Computed values

| Formula | Space group | System | Theory | Remark | Result | lab value |
|---|---|---|---|---|---|---|
| MgMn2O4 | Imma | at T = 600 K | r2SCAN+U | - | ω at 50% κph accumulation (100 nm grains) 106 cm⁻¹; ω at 90% κph accumulation (100 nm grains) 317 cm⁻¹ | - |
| ZnAs2O4 | P21/c | Al-on-Zn substitution | r2SCAN+rVV10 with HSE06 band edges | - | 0–0 transition energy for hole capture starting from charge state 0 3.54 eV; Franck–Condon shift for hole capture at charge 0 1.40 eV; mean phonon energy Eph for capture of a hole by the 0 charge state 51 meV; HR factor S, lower limit (h⁺ capture, charge state 0) 27.1; classical hole capture barrier (q = 0) 0.82 eV; free-to-bound emission peak (radiative hole capture, initial q = 0) 2.14 eV | - |
| Ba4RhAgZn2 | P-6m2 | - | r2SCAN | - | ħω_max 21 meV | - |
| CsNaLiTaS4 | I-4 | under 3 GPa pressure | PBEsol | - | cell volume per atom 24.3 Å^3/atom | - |
| GeSeCl2 | Pnna | - | HSE06 | - | computed E_gap 3.47 eV | - |
| ThCr2Si2-type LaCo2Si2 | - | - | r2SCAN | - | averaged La self-IFC 120 N/m; averaged Co self-IFC 170 N/m; averaged Si self-IFC 168 N/m | - |
| LiSc4Pt3 (105) surface | I4/mmm | - | r2SCAN | - | surface energy per unit area 1.41 J m⁻² | - |
| TaNi9Al2 | P4/mmm | - | r2SCAN | - | ħω_p (intraband, unscreened) 2.52 eV; minimum Drude plasma frequency over polarization directions 2.15 eV; lowest-energy plasmon 18.37 eV; plasmonic quality factor −ε1/ε2 at 633 nm 0.36; fraction of incident sunlight absorbed by an opaque specimen 36 %; light transmittance τv of a 10 nm layer 17 % | - |
| Ac4N2Se2S | C2/m | - | r2SCAN+rVV10 | - | E_form -2.08 eV per atom | - |
| wurtzite CdO | P63mc | - | r2SCAN | may be too low, without LO-TO splitting | maximum phonon frequency 478 cm⁻¹ | - |
| BaSrAuN | R3m | - | HSE06 | - | computed smallest direct gap 1.39 eV; computed band-gap energy (incl. SOC) 1.16 eV | - |
| VRuGa | I4mm | - | PBEsol | - | elastic Debye temperature θD 455.8 K | - |
| Pb4CdSTe4 | R3m | under +2.4% shear between [11-20] and [1-100] | HSE12s+SOC | - | computed E_gap 0.48 eV | - |
| PdPt2In2 | C2/c | - | r2SCAN | - | interband ε2 at 3 eV 11; interband ε2 at 5 eV 7.5 | - |
| rutile MgF2 | P42/mnm | - | r2SCAN+D4 | - | static εr 5.1 | static permittivity 5.5 |
| LiGaW2O8 | P2/c | Si-on-Ga substitution | r2SCAN with HSE06 band edges | further charges may be stable | (+/0) level relative to the valence band maximum 3.76 eV; (+/0) level's depth below the conduction band minimum 0.92 eV | - |
| Y5AsP3 | R3m | - | HSE06 | - | computed E_gap 0.00 eV | - |
| C40 CrSi2 | P6222 | - | r2SCAN | - | highest longitudinal piezoelectric constant e 0.00 C/m2; max. longitudinal piezo coefficient d 0.0 pC/N; largest shear piezoelectric strain coefficient 1.6 pC/N; magnitude of the hydrostatic piezoelectric strain constant 0.0 pC/N; longitudinal piezoelectric g constant maximised over direction 0.0 mV m/N; highest electromechanical coupling constant K² (thickness mode) 0.0 % | - |
| Y3Mg9Ag2 | Immm | - | r2SCAN | - | occupation n_4d per Y atom 2.6; band center ε_4d − EF of occupied Y states -1.17 eV; occupation n_4d per Ag atom 9.8; band center ε_4d − EF of occupied Ag states -5.22 eV | - |
| a-In26Ga8Al6O60 | - | - | r2SCAN with HSE06's shift | a learned potential made the glass | refractive index n at λ = 633 nm 2.014 | - |
| wurtzite GaN | - | defect pair of an interstitial F atom and a Cd-on-Ga substitution | HSE06 | Cd_Ga–F_i can rearrange into a lower defect; another spin is within 0.1 eV | total magnetic moment in charge state 0 0 μB | - |
| Hf5MoN6 | C2/m | - | HSE06 | - | computed E_gap 0.00 eV | - |
| Ca3MgO4 | Pmmm | - | r2SCAN | - | occupation n_2p per O atom 5.4; O 2p-band center vs. VBM (occupied states) -1.23 eV | - |
| Y2AgAu6 | C2/m | - | r2SCAN | - | computed E_gap 0.00 eV | - |
| PtSnSe | P213 | - | r2SCAN | - | highest longitudinal piezoelectric constant e 0.06 C/m2; max. longitudinal piezo coefficient d 0.5 pC/N; largest shear piezoelectric strain coefficient 0.9 pC/N; magnitude of the hydrostatic piezoelectric strain constant 0.0 pC/N; longitudinal piezoelectric g constant maximised over direction 2.0 mV m/N; highest electromechanical coupling constant K² (thickness mode) 0.0 % | - |
| MgH2 | P-31m | temperature: 300 | Boltzmann equation in PET-MAD, on a structure that the potential relaxed and DFT didn't | - | average κL at 300 K (MLIP, BTE) 18.36 W/m-K; BTE-calculated κ_latt in the direction of easiest heat flow at 300 K (ML interatomic potential) 18.43 W/m-K; smallest principal value of the MLIP-based BTE lattice thermal conductivity tensor at 300 K 18.21 W/m-K; highest-to-lowest directional ratio of lattice thermal conductivity κl at 300 K obtained by solving the BTE with a machine learning potential (MLP) 1.01; average isotopically pure lattice thermal conductivity at 300 K (BTE, machine-learning potential) 20.06 W/m-K; average fractional linewidth Γ/ω at T = 300 K from the phonon BTE with an ML potential 1.33 % | - |
| Fe3Co4Zn | R-3m | - | r2SCAN | - | shear modulus G 106 GPa; Young modulus 269 GPa | - |
| CaPrCo4P4 | P4/mmm | - | r2SCAN, harmonic | - | maximum phonon wavenumber at the r2SCAN level 399 cm⁻¹; lowest cell-doubling phonon frequency (r2SCAN, negative if imaginary) 61 cm⁻¹; ω_upper/ω_lower of the lowest phonon gap (r2SCAN, 1 if none) 1.21; volumetric heat capacity at 298 K in the harmonic approximation (r2SCAN) 2.49 MJ/(m³·K) | - |
| Rb2CoPd2S4 | Fmmm | - | r2SCAN+rVV10 | - | magnetic moment 0.00 μB/atom | - |
| TiSe2 | R3m | - | GFN1-xTB (tight binding) | doubtful: it relaxed to a cell whose proportions differ from the given one's by over 8% | cell volume per atom 19.2 Å^3/atom | TiSe2 (P-3m1): volume 21.80 Å³/atom (diffraction) |
| KLaMnTe3 | Cmcm | - | r2SCAN+rVV10 shifted to the HSE06 gap | - | long-wavelength refractive index 2.49; ε_inf 6.21; n at 589 nm 2.79; birefringence Δn at long wavelengths 0.172; refractive-index anisotropy at 589 nm 0.306; direct optical absorption onset E_onset at 1 μm⁻¹ 2.56 eV | - |
| Ti2NbPt3 | Imma | - | r2SCAN | - | E_form -0.89 eV per atom | - |